Computed values

Compound, Space group, Case, Method, Remark, Result, lab value
Sr2Ge, Pnma, -, PET-OMAD-S (machine-learned potential), -, shear modulus (Hill average) 21.03 GPa; Young's modulus (Hill average) 50.41 GPa; Poisson's ratio (Hill average) 0.199; longitudinal speed of sound in a polycrystal 3.628 km/s; transverse speed of sound in a polycrystal 2.225 km/s; elastic Debye temperature 229.6 K, -
Cs3LiGa8, I-4m2, -, DFT (r2SCAN), -, net magnetic moment 0.00 μB per atom, -
VTe2, -, "freestanding sheet, bilayer, 0° twist, Te over deeper-lying Te", LDA (VWN), -, density of states within about 0.2 eV of the Fermi level 0.837 states/eV per atom; largest spin moment on one atom 0.000 μB, -
TiP2, C2/m, -, DFT-PBEsol, -, density 4.05 g/cm³; states at Fermi level 0.50 per eV per atom, TiP2 (phase not stated): density 4.272 g/cm³ (X-ray)
Na2SnSe3, Cmc21, -, r2SCAN+rVV10, -, computed band gap 1.77 eV, -
W4S5Se3, Cm, Cm order with 45% unlike pairs, PBE+D3(BJ), -, computed smallest direct gap 1.103 eV, -
MoNi, P4/mmm, -, DFT (r2SCAN), -, volume 12.9 Å³ per atom, -
tetragonal BaO2, I4/mmm, -, DFT-PBEsol, without LO-TO splitting, highest zone-center phonon frequency 919 cm⁻¹, "highest zone-centre phonon 843 cm⁻¹ (powder, Raman)"
NbOCl2, C2, -, r2SCAN+rVV10, -, largest longitudinal piezoelectric stress coefficient 5.51 C/m²; largest longitudinal piezoelectric strain coefficient 30.4 pC/N; largest longitudinal piezoelectric voltage coefficient 88.7 mV m/N; largest piezoelectric shear coefficient 31.0 pC/N; hydrostatic piezoelectric coefficient 16.7 pC/N; largest coupling of a longitudinal thickness vibration 48.3 %, -
Cu2RhPt, I4/mmm, -, DFT-PBEsol, -, lowest optical phonon at the zone centre (negative if imaginary) 111.9 cm⁻¹, -
TiAl2, P-3m1, -, DFT-PBE, -, volume 16.7 Å³ per atom, TiAl2 (Cmmm): volume 16.09 Å³/atom (diffraction)
CrTiF5, C2/c, transition: Curie, r2SCAN fit to orders, -, Curie-Weiss temperature by the fit to orders 44 K, Curie-Weiss temperature -78 K (magnetic susceptibility)
BiGaSe3, Cm, -, hybrid DFT (HSE06), -, computed least direct gap 2.04 eV; computed band gap with spin-orbit coupling 1.50 eV, -
ZrTi2N3, P-3m1, -, DFT (LDA), -, density of states within about 0.2 eV of the Fermi level 0.355 states/eV per atom, -
HfZrSi2O8, I-4m2, -, DFT-PBEsol, -, transverse speed of sound in a polycrystal 4.277 km/s; elastic Debye temperature 643.2 K, -
rock-salt LaSe, -, "(001) plane strained biaxially by +1.5%, remaining dimensions unchanged", DFT-PBEsol, -, lowest optical phonon at the zone centre (negative if imaginary) 172.8 cm⁻¹, -